| compound | space group | case | theory | remark | result | observed |
|---|---|---|---|---|---|---|
| SrV2O6 | C2/m | - | r²SCAN | - | softest optical mode frequency at q = 0 (negative if unstable) 86.66 cm-1; relative permittivity ε_r (electronic contribution, averaged over directions) 4.553; mean long-wavelength refractive index 2.134 | - |
| cubic CuPtTaZn | F-43m, cubic | - | GAM | - | softest optical mode frequency at q = 0 (negative if unstable) 131.9 cm-1 | - |
| tetragonal BInN2 | P-4m2, tetragonal | under an applied pressure of 4.5 GPa | GGA-PBEsol | - | softest optical mode frequency at q = 0 (negative if unstable) 245.3 cm-1 | - |
| tetragonal FrGaO2 | I-42d, tetragonal | cell parameters taken from FrInO2 | r²SCAN | doubtful | softest optical mode frequency at q = 0 (negative if unstable) 14.81 cm-1 | - |
| hexagonal Hf2N2Se | P63/mmc, hexagonal | ε_biax = -0.75% in the (0001) plane | HSE | - | softest optical mode frequency at q = 0 (negative if unstable) 52.12 cm-1 | - |
| rhombohedral CGe2Si2 | R3m, rhombohedral | ε_biax = +1.2% in the (0001) plane | GGA-PBEsol | - | softest optical mode frequency at q = 0 (negative if unstable) 48.61 cm-1 | - |
| tetragonal Al2LaPd5 | I4/mmm, tetragonal | - | PET-OMat-S (machine-learned potential) | - | softest optical mode frequency at q = 0 (negative if unstable) 73.98 cm-1 | - |
| tetragonal BaGa3Pd | I4mm, tetragonal | - | MACE-MPA-0 (machine-learned potential) | - | softest optical mode frequency at q = 0 (negative if unstable) 66.80 cm-1 | - |
| 8H-CSi | - | under an applied pressure of 2 GPa | GGA-PBEsol | - | softest optical mode frequency at q = 0 (negative if unstable) 109.4 cm-1; relative permittivity ε_r (electronic contribution, averaged over directions) 7.139; mean long-wavelength refractive index 2.672; optical anisotropy Δn (n_e − n_o) 0.039 | CSi (8-layer polytype, P63mc): size of the birefringence = 0.0377 (doped, at 584 nm, interference fringes in a prism); CSi (hexagonal (moissanite), P63mc) at ambient pressure: refractive index = 2.65 (single crystal); CSi (phase not stated) at ambient pressure: electronic permittivity = 6.7 (table mostly at 300 K) |
| GaCuOS | R-3m | - | MACE-MPA-0 (machine-learned potential) | - | softest optical mode frequency at q = 0 (negative if unstable) 44.01 cm-1 | - |
| rhombohedral BiCd2Li2P | R3m, rhombohedral | - | GGA-PBEsol | - | softest optical mode frequency at q = 0 (negative if unstable) 39.27 cm-1 | - |
| NiAs-type CuSn | - | +3% shear deformation between [0001] and [11-20] | GGA-PBEsol | - | softest optical mode frequency at q = 0 (negative if unstable) 107.2 cm-1 | - |
| orthorhombic Br6NO2Pd | Cmmm, orthorhombic | under an applied pressure of 1.5 GPa | rVV10 | - | softest optical mode frequency at q = 0 (negative if unstable) -367.3 cm-1 | - |
| Al2Se2ClBr | Cm | - | r2SCAN+D3(BJ) | - | softest optical mode frequency at q = 0 (negative if unstable) 43.11 cm-1 | - |
| rhombohedral ordered In0.75Ga0.25Se | R3m, rhombohedral | - | rVV10 | - | softest optical mode frequency at q = 0 (negative if unstable) 18.63 cm-1 | - |
| orthorhombic Cu2S2Te2ZnZr | Fmm2, orthorhombic | under an applied pressure of 4 GPa | PET-OMat-S (machine-learned potential) | - | softest optical mode frequency at q = 0 (negative if unstable) 61.41 cm-1 | - |